DFT results

r2SCAN predicts that Ta3TiC4 (P4/mmm) (remark: doubtful: it includes the strain energy of another functional's geometry) has an E_f of -0.84 eV/atom.
HSE06 predicts that AgCrTe2 (R3m) has a theoretical direct band gap of 1.16 eV.
HSE06+D3 predicts that Cu2HgBr2 (I4/mmm) has an E_f of -0.22 eV/atom.
r2SCAN+U+rVV10 predicts that MoBrCl2 (Cmcm) has a theoretical direct band gap of 3.39 eV.
optB88-vdW predicts that 1T-HfSe2 (P-3m1) (+3.6% shear strain between [11-20] and [0001]) has a theoretical minimum direct band gap of 1.374 eV. Experimentally, unstrained HfSe2 (1T, P-3m1) has a smallest direct gap of 2.02 eV (reflectivity).
PBEsol gives TiNbAl2 (I4/mmm) a wavenumber of the lowest-lying optical phonon at the Brillouin zone centre (negative if imaginary) of 161.8 1/cm, a 300 K lattice-scattering resistivity in the basal plane of 25.17 μΩ-cm, a ρ_c (phonon-limited, 300 K) of 23.99 μΩ-cm, a λ of 0.554 and an electron mean free path at room temperature of 5.266 nm.
r2SCAN gives HfTiC (R3m) a volumetric mass density of 8.959 g/cc, a mean nearest-neighbour distance of 2.170 Å, an a-axis length of 3.192 Å and a lattice constant c of 15.02 Å.
r2SCAN gives hexagonal nickel monoantimonide a wavenumber of the lowest-lying optical phonon at the Brillouin zone centre (negative if imaginary) of 130.1 1/cm, a 300 K lattice-scattering resistivity in the basal plane of 7.721 μΩ-cm, a ρ_c (phonon-limited, 300 K) of 9.982 μΩ-cm, a λ of 0.277 and an electron mean free path at room temperature of 12.86 nm.
r2SCAN+rVV10 gives VNi3P (P4/nmm) an atomic volume of 11.0 Å3/atom.
PBEsol gives rutile-type ruthenium oxide (at 6 GPa) an atomic volume of 10.1 Å3/atom. As measured, RuO2 (P42/mnm) at ambient pressure has a volume of 10.45 Å³/atom (diffraction).
PBE gives rocksalt magnesia an atomic volume of 9.6 Å3/atom. When it is measured, the volume is 9.34 Å³/atom (diffraction).
an independent-particle absorption spectrum with spin-orbit coupling (PBE, with HSE06's shift) predicts that double perovskite Ba2LuSbO6 (gap: HSE06, wavelength: 266, thickness: 500) has an Abbe number including spin–orbit coupling of 46.1.
r2SCAN predicts that (NF4)(HF2) (I-4m2) has a total magnetic moment per atom of 0.00 μB/atom.
r2SCAN predicts that B1 scandium monoarsenide has a λ of 0.099 and an electron mean free path at room temperature of 31.22 nm.
r2SCAN gives Mg3TaO3F5 (Pmm2) a volumetric mass density of 4.91 g/cc, a decomposition energy (negative if stable) of 23 meV atom⁻¹ and a cohesive energy per atom of 5.72 eV/atom.
r2SCAN predicts that scheelite-type calcium molybdenum oxide (I41/a) has an electron DOS mass of 3.05 m_0, a lightest principal electron mass of 2.49 m_0, a maximum directional electron effective mass of 5.25 m_0, an energy of the next band above the CBM at the same k-point, relative to the CBM of 0.42 eV, a hole density-of-states effective mass of 6.05 m_0 and a hole effective mass in the lightest direction of 2.20 m_0.